formula	space group	system	method	volume [Å³ per atom]	experiment
Bi2Ga4InP3	R3m	-	GGA-PBEsol	26	-
CsAu2PS4	I222	-	r2SCAN+rVV10	27	-
α-diplatinum silicide	-	-1% axial strain in the [110] direction	rMS-RPBEl	15	unstrained Pt2Si (I4/mmm): volume = 15.49 Å³/atom (diffraction)
Y2Hf3ZrRh6 intermetallic	I4mm	-	PET-OMat-S (machine-learned potential)	19	-